Ruddlesden-Popper Ba₂SnO₄ by r2SCAN, quasi-harmonic to first order -> mean linear thermal expansion coefficient at 300 K from r2SCAN 10.3 ×10⁻⁶ K⁻¹, mean α_L (r²SCAN, 300–1000 K) 11.3 ×10⁻⁶ K⁻¹, average Grüneisen parameter at 300 K (r2SCAN) 1.55, thermal pressure coefficient αK_T at 300 K calculated with r²SCAN 3.30 MPa/K
rock-salt NaF (Fm-3m) by r2SCAN, quasi-harmonic to first order -> mean linear thermal expansion coefficient at 300 K from r2SCAN 30.5 ×10⁻⁶ K⁻¹, average Grüneisen parameter at 300 K (r2SCAN) 1.54, thermal pressure coefficient αK_T at 300 K calculated with r²SCAN 4.66 MPa/K; vs observed: linear thermal expansion coefficient 32.2 10⁻⁶/K (powder, 303 K, X-ray diffraction), Grüneisen parameter 1.514 (rock salt, single crystal, 295 K, from expansion, bulk modulus and heat capacity)